Calculated properties

compound; space group; case; method; remark; result; experiment
Mg6ZrO8; Fm-3m; -; r2SCAN meta-GGA; -; "electron Fröhlich coupling constant 1.89; polaronic binding energy of a conduction electron 157 meV; polaron effective mass m*p (electron) 0.56 m₀; ⟨ħω_LO⟩ 81 meV"; -
Mo2TiTe6; R-3; -; DFT-LDA; -; DOS within ~0.4 eV of EF 0.601 states/eV per atom; -
CdGa₄As₄S; No. 160; S_As defect, Wyckoff site 3a, (x, y, z) = (0, 0, 0.05), atomic chemical potentials minimizing the defect formation energy; r2SCAN with HSE06 band edges; -; "defect formation energy at the valence band maximum (q = +1) -0.36 eV; defect formation energy at the valence band maximum (q = 0) 0.87 eV"; -
ScTaRh₂Sb₂; No. 31; -; r2SCAN meta-GGA; -; energy offset between the first and second valence bands 0.18 eV; -
Cs₂AtBr₇; No. 139; -; HSE06 hybrid DFT; -; "computed smallest direct gap 2.25 eV; computed Eg^SOC 1.92 eV; computed smallest direct gap including spin–orbit coupling (SOC) 2.07 eV"; -
D022 TaGa₃; -; -; r2SCAN meta-GGA; -; V/N 16 Å^3/atom; volume 16.05 Å³/atom (diffraction)
ErMoO₄F; No. 14; Hᵢ defect, in the growth limit that most favours this defect; r2SCAN with HSE06 band edges; -; formation energy (EF = Eg/2) -0.06 eV; -
VGaAl₂; No. 119; -; r2SCAN meta-GGA; -; product of resistivity and electron mean free path along the least favourable axis 155 ×10⁻¹⁶ Ω m²; -
Ba₄SeTe₃; No. 47; P = 6 GPa; DFT (PBEsol); without LO-TO splitting; highest Γ-point phonon frequency 148 1/cm; -
Na2SrInF8; Pmmm; -; r2SCAN meta-GGA; -; magnetic moment per atom 0.1 Bohr magnetons per atom; -
Ba₃GeO; No. 148; -; r2SCAN+rVV10; -; "ρ 4.98 g/cm³; cohesive energy of the solid 4.03 eV per atom; DOS at the Fermi level 0.188 per eV per atom"; -
Ti₆PdIn; No. 200; -; WC; doubtful: the average over energy may be far from the value at the Fermi level itself, and can even change the other way; DOS within ~0.2 eV of EF 1.311 states/eV per atom; -
TiCrFeGa; No. 216; -; r2SCAN meta-GGA; -; "C11 238 GPa; C12 95.8 GPa; C44 125 GPa"; -
VFe₄AlSi₂; No. 166; -; r2SCAN + spin-orbit coupling; The undoped crystal's own electrons and holes change the coefficient by 10 μV/K or more up to 10¹⁸ per cm³ at 600 K and up to 10¹⁹ at 900 K, and the second set's often at heavier doping and lower temperature too. Those values hang on the gap, and on giving electrons and holes the same relaxation time; "intrinsic S at T = 600 K (DOS scattering model) 557 μV K⁻¹; intrinsic S at T = 900 K (DOS scattering model) 368 μV K⁻¹"; -
CaRhAl; No. 62; spin-orbit: if heavy; r2SCAN with the coupling to phonons; -; Sommerfeld coefficient γ (r2SCAN, SOC-corrected where applicable) 4.63 mJ/(mol K²); -
TiW₂O₆; No. 58; -; r2SCAN+U; -; magnetic moment per atom 0.0 Bohr magnetons per atom; -